Calculated properties

r2SCAN+U + spin-orbit coupling run on lithium nickel oxide (Li2NiO3) (C2/m), free carriers (electrons) finished: Seebeck coefficient at 600 K and a carrier concentration of 1e+18 cm⁻³ = -765 μV/K, Seebeck coefficient at 600 K and a carrier concentration of 1e+19 cm⁻³ = -567 μV/K, Seebeck coefficient at 600 K and a carrier concentration of 1e+20 cm⁻³ = -372 μV/K, Seebeck coefficient at 600 K and a carrier concentration of 1e+21 cm⁻³ = -196 μV/K
r2SCAN meta-GGA run on GdN (Fm-3m) finished: imaginary part of the dielectric constant due to interband transitions at 3 eV = 4.8, imaginary part of the dielectric constant due to interband transitions at 5 eV = 5.3
r2SCAN meta-GGA run on Ta2NbMo (F-43m) finished: V/N = 17.3 Å3/atom
HSE06 + spin-orbit coupling run on C4H7InO5 (Cmcm), holes finished: Seebeck coefficient at 900 K and a carrier concentration of 1e+18 cm⁻³ = 753 μV/K, Seebeck coefficient at 900 K and a carrier concentration of 1e+19 cm⁻³ = 555 μV/K, Seebeck coefficient at 900 K and a carrier concentration of 1e+20 cm⁻³ = 357 μV/K, Seebeck coefficient at 900 K and a carrier concentration of 1e+21 cm⁻³ = 162 μV/K
r2SCAN meta-GGA run on La2Ir3AuAs4 (P-4m2) finished: main component Vzz of the EFG tensor at La = 2.52 ×10²¹ V/m², quadrupole asymmetry parameter for lanthanum = 0.49, magnitude of CQ(La) = 12.6 MHz, highest nuclear quadrupole resonance frequency of lanthanum = 2.62 MHz
MGGAC run on LaGaO2S (P4mm) (remark: doubtful) finished: hole effective mass (harmonic mean over directions) = 0.827 m0
r2SCAN+U run on rubidium neptunium ruthenium oxide (Rb2Np3RuO12) (P-1) finished: mean Bader atomic volume of rubidium = 31.2 Å^3, mean Bader atomic volume of neptunium = 14.3 Å^3, mean Bader atomic volume of ruthenium = 10.5 Å^3, mean Bader atomic volume of oxygen = 16.2 Å^3
r2SCAN meta-GGA run on potassium cadmium aluminum oxide (KCd2AlO4) (I-42m) finished: formation energy from the elements = -1.97 eV per atom
r2SCAN meta-GGA run on Sr5Ca6 (Immm) finished: Ca–Ca nearest-neighbor distance = 3.73 Å, nearest-neighbour Sr–Ca distance = 3.76 Å
r2SCAN meta-GGA run on intermetallic Th2Al (I4/mcm) finished: Fermi-level density of states = 0.95 per eV per atom
GGA-PBEsol run on intermetallic Ag6Al5 (Cm), neutral V_Ag center (site 1 of 6), 33-atom cell finished: density of electronic states g(E) within roughly 0.4 eV on either side of the Fermi level = 0.324 states/eV per atom
GGA-PBEsol run on manganese ruthenium antimonide (MnRu2Sb) (Fm-3m) finished: elastic stiffness constant C12 = 177.3 GPa, elastic stiffness constant C44 = 126.2 GPa, maximum local spin moment = 3.494 μ_B, isotropic Poisson ratio (VRH) = 0.304, polycrystalline longitudinal elastic wave velocity vl = 5.814 km s⁻¹, aggregate shear-wave velocity VS = 3.085 km s⁻¹ [observed: ordered moment 4.4 μB (for Mn, neutron diffraction)]
r2SCAN+U run on actinium cadmium manganese oxide (Ac2CdMnO6) (C2/m) finished: effective mass of holes at 18° to the c-axis = 1.8 m0, hole effective mass at 18° from the a* axis = 2.0 m0, b-axis hole effective mass = 2.4 m0
r2SCAN+U+rVV10 run on lithium manganese iodide (Li2MnI4) (I-42m) finished: electron effective mass = 29.00 m0
HSE06, as a correction to r2SCAN+rVV10 run on (110)-oriented CdSnSbP surface (Cc) finished: surface HSE06 ionization potential = 4.55 eV, electron affinity χ of the lowest-energy surface calculated with HSE06 = 3.76 eV
r2SCAN and HSE06 run on GdBi2O4Br (P4/mmm) finished: total (electronic + ionic) dielectric constant = 25.3
r2SCAN meta-GGA run on lanthanum palladium tin arsenide (LaPd2SnAs) (P4/nmm) finished: Fermi-level density of states = 0.57 per eV per atom
r2SCAN meta-GGA run on Sr7GeN6 (Pbcn) finished: number of 4s electrons per germanium atom in filled states = 1.0, barycentre of the filled part of the Ge 4s band referenced to the valence band edge Ev = -9.26 eV, number of 4p electrons per germanium atom in filled states = 1.2, barycentre of the filled part of the Ge 4p band referenced to the valence band edge Ev = -2.96 eV, number of 2p electrons per nitrogen atom in filled states = 4.7, barycentre of the filled part of the N 2p band referenced to the valence band edge Ev = -1.00 eV
r2SCAN+U run on CsBaNpO4 (I4mm) finished: local magnetic moment on Np = 1.74 μ_B
r2SCAN meta-GGA run on Sr2Ca17 (R-3m) finished: magnetic moment = 0.04 μ_B/atom
r2SCAN meta-GGA run on Nb2V4Si3C3 (C2/c) finished: ħω_p = 3.10 eV, √⟨v_F²⟩ = 2.79 ×10⁵ m/s, resistivity–mean free path product (ρλ) = 15.6 ×10⁻¹⁶ Ω m², minimum unscreened plasma frequency = 2.21 eV, highest plasma frequency ωp in any direction = 3.46 eV, ρλ product along the best axis = 12.6 ×10⁻¹⁶ Ω m²
r2SCAN with HSE06 band edges run on Ba2InSbO6 (Fm-3m), Sn_In center (remark: Its formation energy is below zero at every Fermi level, so either the crystal takes up this defect in bulk, or a competing phase that would limit it isn't listed) finished: ε(+1/0) − Ev = 2.61 eV, Ec − ε(+1/0) = 0.01 eV
r2SCAN meta-GGA run on FeCo14Ga (Cmmm) finished: number of 3d electrons per iron atom in filled states = 6.7, EF-referenced center of mass of the occupied Fe 3d partial DOS = -3.32 eV, number of 3d electrons per cobalt atom in filled states = 7.7, EF-referenced center of mass of the occupied Co 3d partial DOS = -3.19 eV, number of 4s electrons per gallium atom in filled states = 1.3, EF-referenced center of mass of the occupied Ga 4s partial DOS = -8.07 eV
r2SCAN meta-GGA run on intermetallic Ni8Pd (I4/mmm) finished: formation energy from the elements = 0.02 eV per atom
r2SCAN+rVV10 run on lithium palladium protactinium telluride (LiPdPaTe3) (P21/m) finished: formation energy from the elements = -0.92 eV per atom
r2SCAN+rVV10 run on ordered Sn0.25Ge0.75S (Pm) finished: bulk elastic modulus = 31 GPa
r2SCAN meta-GGA run on La2InGa3 (Fmmm) finished: formation energy from the elements = -0.76 eV per atom
r2SCAN meta-GGA run on ordered Hf0.5Ti0.5TaB2 (Pmm2) finished: imaginary part of the dielectric constant due to interband transitions at 0.5 eV = 39, imaginary part of the dielectric constant due to interband transitions at 0.75 eV = 29, imaginary part of the dielectric constant due to interband transitions at 1 eV = 19, imaginary part of the dielectric constant due to interband transitions at 1.25 eV = 19, imaginary part of the dielectric constant due to interband transitions at 1.5 eV = 21, imaginary part of the dielectric constant due to interband transitions at 2 eV = 17
GGA-PBEsol run on cesium rubidium gold arsenide (CsRb2Au3As2) (R-3m) finished: min. optical phonon freq. at Γ (imag. as negative) = 42.83 cm-1
r2SCAN meta-GGA run on intermetallic Sc5Mg2Pt2Ag (P4/mbm) finished: ħω_p (intraband, unscreened) = 2.77 eV, smallest principal value of unscreened ħω_p = 2.06 eV, lowest plasmon excitation energy = 12.12 eV, LSPR quality factor −ε′/ε″ (λ = 633 nm) = 0.15, fraction of incident sunlight absorbed by an opaque specimen = 42 %, daylight transmission at 10 nm thickness = 31 %
r2SCAN meta-GGA run on MnPdSi (Pnma) finished: local magnetic moment on Mn = 3.54 μ_B, local magnetic moment on Si = -0.15 μ_B
r2SCAN with HSE06 band edges run on SrSn(PO4)2 (C2/c), Cl on O's site, site 8f at 0.05 0.28 0.1, in the growth that favours it most finished: defect formation energy at mid-gap = 0.94 eV